{"formula": "FeCoAl", "sg": "P3m1", "xc": "DFT (PBEsol)", "a-axis lattice constant [Å]": 3.965, "unit-cell parameter c [Å]": 4.893, "density [g/cc]": 7.068, "avg. NN distance rNN [Å]": 2.413}
{"formula": "Rh₄AuMg₃", "sg": "I4₁/amd", "case": "at 7.5 gigapascals", "xc": "DFT (r2SCAN)", "a-axis lattice constant [Å]": 6.138, "unit-cell parameter c [Å]": 12.11, "density [g/cc]": 9.919, "avg. NN distance rNN [Å]": 2.620, "shortest Au nearest-neighbour distance [Å]": 2.696, "longest center-to-vertex distance in the Au coordination polyhedron [Å]": 3.071}
{"formula": "antimony telluride", "sg": "Fdd2", "case": "Cd_Sb, 1 out of 12", "xc": "DFT (r2SCAN)", "remark": "doubtful: the cells may differ in a second way, such as a distortion that only some of them made, so their differences needn't come from the stated change", "a-axis lattice constant [Å]": 13.59, "lattice constant b [Å]": 13.94, "unit-cell parameter c [Å]": 7.522, "mean distance between the dopant and its 6 nearest neighbours [Å]": 3.143, "relative change in volume per atom [%]": -0.438}
{"formula": "IrSb3", "sg": "Im-3", "xc": "r²SCAN-L", "a-axis lattice constant [Å]": 9.360, "experiment": "a = 9.256 Å (skutterudite)"}
{"formula": "cesium hydrosulfide", "sg": "I4/m", "xc": "hybrid DFT (HSE06)", "a-axis lattice constant [Å]": 8.366, "unit-cell parameter c [Å]": 9.222, "density [g/cc]": 3.416, "avg. NN distance rNN [Å]": 1.987, "separation of the closest pair of atoms [Å]": 1.347, "experiment": "a = 8.202, c = 9.024 Å (powder diffraction)"}
{"formula": "TiCl4", "sg": "P21/c", "xc": "DFT (PBE)", "a-axis lattice constant [Å]": 10.910, "lattice constant b [Å]": 7.153, "unit-cell parameter c [Å]": 10.890, "unit cell parameter beta [deg]": 102.47}
{"formula": "chromium gallium carbide", "sg": "C2/m", "xc": "DFT (PBEsol)", "a-axis lattice constant [Å]": 4.914, "lattice constant b [Å]": 2.838, "unit-cell parameter c [Å]": 6.494, "density [g/cc]": 7.035, "avg. NN distance rNN [Å]": 2.122, "average distance d_avg from Ga to the 12 nearest atoms [Å]": 2.751, "experiment": "Cr2GaC (P63/mmc): density = 6.81 g/cm³ (theoretical density from lattice parameters)"}
{"formula": "KRbU₂O₆", "sg": "Fm-3m", "xc": "DFT (PBEsol)", "a-axis lattice constant [Å]": 8.596}
{"formula": "D022 vanadium trialuminide", "sg": "I4/mmm", "xc": "DFT (r2SCAN)", "a-axis lattice constant [Å]": 3.744, "unit-cell parameter c [Å]": 8.241, "density [g/cc]": 3.791, "avg. NN distance rNN [Å]": 2.648, "shortest Al nearest-neighbour distance [Å]": 2.648, "longest center-to-vertex distance in the Al coordination polyhedron [Å]": 2.784, "experiment": "a = 3.78, c = 8.322 Å (tetragonal)"}
{"formula": "In₂AlN₃", "sg": "P6₃mc", "xc": "DFT (r2SCAN)", "a-axis lattice constant [Å]": 3.389, "unit-cell parameter c [Å]": 16.68}
{"formula": "2H-gallium phosphide", "xc": "hybrid DFT (HSE06)", "a-axis lattice constant [Å]": 3.853, "unit-cell parameter c [Å]": 6.347, "density [g/cc]": 4.098, "avg. NN distance rNN [Å]": 2.364, "average distance d_avg from P to the 4 nearest atoms [Å]": 2.366, "experiment": "GaP (P63mc): a = 3.842, c = 6.335 Å (nanostructure, synchrotron X-ray diffraction); GaP (cubic -43m, F-43m): density = 4130 kg/m³"}
{"formula": "C₁₂H₁₈P₂O₅", "sg": "P1", "case": "at 1.5 gigapascals", "xc": "rVV10", "a-axis lattice constant [Å]": 4.528, "lattice constant b [Å]": 5.518, "unit-cell parameter c [Å]": 13.26, "density [g/cc]": 1.611, "avg. NN distance rNN [Å]": 1.110}